According to SCAN, orthorhombic CuCa2O3 [Immm, No. 71] has a spin moment of copper of 0.53 μ_B. Experiment gives it an ordered moment of 0.09 μB (quasi one-dimensional corner-sharing Cu-O chain structure, single crystal, for Cu, zero-field muon spin relaxation).